Measurements on AlPO4 (Iba2, Z = 32, 100 K, diffraction) yield a unit-cell volume of 3391 Å³.
Measurements on Cs2HfCu3F12 (R-3m, hexagonal axes, Z = 3, 295 K) yield a unit-cell volume of 910.5 Å³.
By experiment, one obtains for NaAuI4O12 (P21/c, Z = 2, 293 K, diffraction) a unit-cell volume of 544.5 Å³.
Measurements on SiP (Cmc21, 48 atoms per cell, 293 K, diffraction) yield a unit-cell volume of 990.7 Å³.
Measurements on ZrS2 (1T trigonal, P-3m1, 3 atoms per cell, powder X-ray diffraction refinement) yield a unit-cell volume of 67.7 Å³.
Measurements on NiH7C3NO7 (P212121, Z = 4, 293 K, diffraction) yield a unit-cell volume of 754.9 Å³.
Measurements on C6H2F2IO (P-1, Z = 2, 296 K, diffraction) yield a unit-cell volume of 354.1 Å³.
By experiment, one obtains for LiFeAs (tetragonal, P4/nmm, 6 atoms per cell, powder, diffraction) a unit-cell volume of 90.56 Å³.
By experiment, one obtains for SnZrS3 (Pnma, 20 atoms per cell, diffraction) a unit-cell volume of 472.6 Å³.
Measurements on LaGaBi2 (P6/mmm, Z = 6, 295 K, diffraction) yield a unit-cell volume of 698.4 Å³.
Measurements on HfN (cubic, Fm-3m, Z = 4, 298 K) yield a unit-cell volume of 92.96 Å³.
By experiment, one obtains for Cd (hcp, P63/mmc, 2 atoms per cell) a unit-cell volume of 43.19 Å³.